Plasma energy, by material and method

### tetragonal BaNi2As2 (I4/mmm)
| source | value | notes |
|---|---|---|
| PBEsol | 4.62 eV | calculated |
| r2SCAN, from the optical spectrum | 4.54 eV | calculated |
| r2SCAN+rVV10, from the optical spectrum | 4.58 eV | calculated |
| expt. | 4.33 eV | roughly, in the basal plane, from the sum rule up to 7,500 cm⁻¹, at 300 K, by optical reflectance, on a single crystal |
| expt. | 4.67 eV | single crystal, in the basal plane, 300 K, reflectance |

### cubic V3Si
| source | value | notes |
|---|---|---|
| r2SCAN | 3.37 eV | calculated |
| expt. | 3.4 eV | Drude fit to optical constants |

### UPd2Al3 (P6/mmm)
| source | value | notes |
|---|---|---|
| r2SCAN, from the Fermi surface | 3.82 eV | calculated |
| r2SCAN | 3.82 eV | calculated |
| expt. | 5.46 eV | Optical reflectivity |

### α-Ti
| source | value | notes |
|---|---|---|
| r2SCAN | 3.907 eV | calculated |
| PBEsol | 3.944 eV | calculated |
| LDA | 3.948 eV | calculated |
| expt. | 2.52 eV | Drude fit by eye to infrared optical constants |

### kagome FeSn (P6/mmm)
| source | value | notes |
|---|---|---|
| r2SCAN | 4.89 eV | calculated |
| expt. | 2.38 eV | along c, by optical reflectivity, on a single crystal |
| expt. | 1.62 eV | single crystal, in the basal plane |

### 1T-TiSe2
| source | value | notes |
|---|---|---|
| r2SCAN, from the Fermi surface | 1.95 eV | calculated |
| LDA | 2.924 eV | calculated |
| r2SCAN, from the optical spectrum | 1.95 eV | calculated |
| expt. | 0.992 eV | single crystal, in the basal plane, 300 K, Drude-Lorentz fit to infrared reflectance |

### YNi2B2C (I4/mmm)
| source | value | notes |
|---|---|---|
| PBEsol | 4.582 eV | calculated |
| r2SCAN, from the optical spectrum | 4.7 eV | calculated |
| PBE | 4.532 eV | calculated |
| expt. | 4.25 eV | reflectance and EELS |

### AlB2-type MgB2 (P6/mmm)
| source | value | notes |
|---|---|---|
| PBEsol | 7.125 eV | calculated |
| PBE | 7.027 eV | calculated |
| LDA | 7.189 eV | calculated |
| expt. | 6.3 eV | roughly, along c, from the spectral weight below 1.7 eV, at room temperature, by ellipsometry and reflectivity, on a single crystal |